tetragonal Co₃CuSc₄ in P4/mmm by r2SCAN => unscreened intraband plasma energy 4.42 eV, minimum unscreened plasma energy over polarizations 4.01 eV, ħω of the lowest plasmon 13.96 eV, percentage of solar radiation absorbed by an opaque slab 48 %, visible light transmittance of a 10 nm film 30 %, energy width ΔE of the hyperbolic window 0.00 eV
cubic Cu₇Sn in Fm3̄m by r2SCAN => unscreened intraband plasma energy 6.51 eV, ħω of the lowest plasmon 12.26 eV, LSPR quality factor −ε′/ε″ (λ = 633 nm) 1.4, percentage of solar radiation absorbed by an opaque slab 23 %, visible light transmittance of a 10 nm film 36 %, ⟨ε2^inter⟩ (800–2500 nm) 43
tetragonal Ca₂IrNZn in P4/mmm by r2SCAN => unscreened intraband plasma energy 4.17 eV, minimum unscreened plasma energy over polarizations 4.08 eV, ħω of the lowest plasmon 8.80 eV, LSPR quality factor −ε′/ε″ (λ = 633 nm) 0.67, percentage of solar radiation absorbed by an opaque slab 42 %
tetragonal Ba₂BiMg₄Sn₃ in P4̄m2 by r2SCAN => unscreened intraband plasma energy 4.07 eV, minimum unscreened plasma energy over polarizations 0.36 eV, ħω of the lowest plasmon 10.97 eV, percentage of solar radiation absorbed by an opaque slab 49 %, visible light transmittance of a 10 nm film 21 %, energy width ΔE of the hyperbolic window 0.81 eV
La3Ir2Ge7 in Cmmm by r2SCAN => unscreened intraband plasma energy 3.52 eV, minimum unscreened plasma energy over polarizations 2.27 eV, ħω of the lowest plasmon 15.40 eV, percentage of solar radiation absorbed by an opaque slab 44 %, visible light transmittance of a 10 nm film 20 %, energy width ΔE of the hyperbolic window 0.00 eV
orthorhombic Ca₂In in Pnma by r2SCAN => unscreened intraband plasma energy 1.99 eV, minimum unscreened plasma energy over polarizations 1.66 eV, ħω of the lowest plasmon 10.73 eV, LSPR quality factor −ε′/ε″ (λ = 633 nm) 0.37, percentage of solar radiation absorbed by an opaque slab 42 %, visible light transmittance of a 10 nm film 32 %
tetragonal CCo₂RuY in P4/mmm by r2SCAN => unscreened intraband plasma energy 2.92 eV, minimum unscreened plasma energy over polarizations 2.70 eV, ħω of the lowest plasmon 12.59 eV, percentage of solar radiation absorbed by an opaque slab 49 %, visible light transmittance of a 10 nm film 24 %, energy width ΔE of the hyperbolic window 0.00 eV
monoclinic AgGaLa in C2/m by r2SCAN => unscreened intraband plasma energy 3.39 eV, minimum unscreened plasma energy over polarizations 2.71 eV, ħω of the lowest plasmon 11.87 eV, LSPR quality factor −ε′/ε″ (λ = 633 nm) 0.09, percentage of solar radiation absorbed by an opaque slab 45 %, visible light transmittance of a 10 nm film 27 %
Heusler Co₂FeGa by r2SCAN => unscreened intraband plasma energy 5.98 eV, ħω of the lowest plasmon 1.14 eV, optical transparency window width ΔE above the plasmon 0.00 eV, percentage of solar radiation absorbed by an opaque slab 40 %, visible light transmittance of a 10 nm film 13 %, ⟨ε2^inter⟩ (800–2500 nm) 4.6
NbZn3Ga3 in R-3m by r2SCAN => unscreened intraband plasma energy 5.66 eV, minimum unscreened plasma energy over polarizations 4.92 eV, ħω of the lowest plasmon 14.31 eV, percentage of solar radiation absorbed by an opaque slab 46 %, visible light transmittance of a 10 nm film 29 %, energy width ΔE of the hyperbolic window 0.00 eV
Zr4C3 in C2/m by r2SCAN => unscreened intraband plasma energy 3.25 eV, minimum unscreened plasma energy over polarizations 2.89 eV, ħω of the lowest plasmon 16.61 eV, percentage of solar radiation absorbed by an opaque slab 53 %, visible light transmittance of a 10 nm film 34 %, energy width ΔE of the hyperbolic window 0.00 eV
hexagonal AlGeY in P6̄m2 by r2SCAN => unscreened intraband plasma energy 2.31 eV, ħω of the lowest plasmon 15.28 eV, LSPR quality factor −ε′/ε″ (λ = 633 nm) 0.07, percentage of solar radiation absorbed by an opaque slab 43 %, visible light transmittance of a 10 nm film 22 %, energy width ΔE of the hyperbolic window 0.00 eV
tetragonal AlPd₂V in P4/mmm by r2SCAN => unscreened intraband plasma energy 3.79 eV, minimum unscreened plasma energy over polarizations 3.47 eV, ħω of the lowest plasmon 16.64 eV, percentage of solar radiation absorbed by an opaque slab 43 %, visible light transmittance of a 10 nm film 20 %, energy width ΔE of the hyperbolic window 0.00 eV
hexagonal CaGeZn in P6₃/mmc by r2SCAN => unscreened intraband plasma energy 2.61 eV, minimum unscreened plasma energy over polarizations 2.12 eV, ħω of the lowest plasmon 13.34 eV, percentage of solar radiation absorbed by an opaque slab 56 %, visible light transmittance of a 10 nm film 18 %, energy width ΔE of the hyperbolic window 0.00 eV
monoclinic ordered YHf₀.₅Zr₀.₅As₂ in P2/m by r2SCAN => unscreened intraband plasma energy 4.65 eV, minimum unscreened plasma energy over polarizations 4.44 eV, ħω of the lowest plasmon 17.68 eV, percentage of solar radiation absorbed by an opaque slab 55 %, visible light transmittance of a 10 nm film 42 %, energy width ΔE of the hyperbolic window 0.00 eV
VCrRuSi in F-43m by r2SCAN => unscreened intraband plasma energy 3.39 eV, ħω of the lowest plasmon 20.92 eV, percentage of solar radiation absorbed by an opaque slab 47 %, visible light transmittance of a 10 nm film 12 %, ⟨ε2^inter⟩ (800–2500 nm) 19
tetragonal InLa₂Sc in I4/mmm by r2SCAN => unscreened intraband plasma energy 3.34 eV, minimum unscreened plasma energy over polarizations 3.23 eV, ħω of the lowest plasmon 11.28 eV, LSPR quality factor −ε′/ε″ (λ = 633 nm) 0.25, percentage of solar radiation absorbed by an opaque slab 37 %, visible light transmittance of a 10 nm film 19 %
tetragonal GeIr₂Y₅ in I4/mcm by r2SCAN => unscreened intraband plasma energy 2.41 eV, ħω of the lowest plasmon 13.48 eV, percentage of solar radiation absorbed by an opaque slab 46 %, visible light transmittance of a 10 nm film 25 %, energy width ΔE of the hyperbolic window 0.00 eV, ⟨ε2^inter⟩ (800–2500 nm) 33
cubic MgPdScZn in F4̄3m by r2SCAN => unscreened intraband plasma energy 5.89 eV, ħω of the lowest plasmon 12.49 eV, LSPR quality factor −ε′/ε″ (λ = 633 nm) 1.0, percentage of solar radiation absorbed by an opaque slab 32 %, visible light transmittance of a 10 nm film 50 %, ⟨ε2^inter⟩ (800–2500 nm) 32
cubic Cu₂HfMg in Fm3̄m by r2SCAN => unscreened intraband plasma energy 5.07 eV, ħω of the lowest plasmon 13.70 eV, LSPR quality factor −ε′/ε″ (λ = 633 nm) 0.44, percentage of solar radiation absorbed by an opaque slab 41 %, visible light transmittance of a 10 nm film 44 %, ⟨ε2^inter⟩ (800–2500 nm) 33
cubic iridium ditelluride in Pa3̄ by r2SCAN => unscreened intraband plasma energy 3.72 eV, ħω of the lowest plasmon 19.67 eV, percentage of solar radiation absorbed by an opaque slab 53 %, visible light transmittance of a 10 nm film 30 %, ⟨ε2^inter⟩ (800–2500 nm) 19; vs experimental value: IrTe2 (P-3m1): plasma energy = 4.84 eV (single crystal, in the basal plane, 300 K, reflectance)
orthorhombic C₂NbY in Pnma by r2SCAN => unscreened intraband plasma energy 2.87 eV, minimum unscreened plasma energy over polarizations 2.46 eV, ħω of the lowest plasmon 14.62 eV, percentage of solar radiation absorbed by an opaque slab 53 %, visible light transmittance of a 10 nm film 31 %, energy width ΔE of the hyperbolic window 0.00 eV
orthorhombic ordered TaW₂.₅Mo₀.₅ in Pbam by r2SCAN => unscreened intraband plasma energy 6.49 eV, minimum unscreened plasma energy over polarizations 6.20 eV, ħω of the lowest plasmon 15.42 eV, LSPR quality factor −ε′/ε″ (λ = 633 nm) 0.13, percentage of solar radiation absorbed by an opaque slab 37 %, visible light transmittance of a 10 nm film 21 %
tetragonal PdRh₃Sc₄ in P4/mmm by r2SCAN => unscreened intraband plasma energy 4.71 eV, minimum unscreened plasma energy over polarizations 3.79 eV, ħω of the lowest plasmon 10.84 eV, LSPR quality factor −ε′/ε″ (λ = 633 nm) 0.49, percentage of solar radiation absorbed by an opaque slab 40 %, visible light transmittance of a 10 nm film 48 %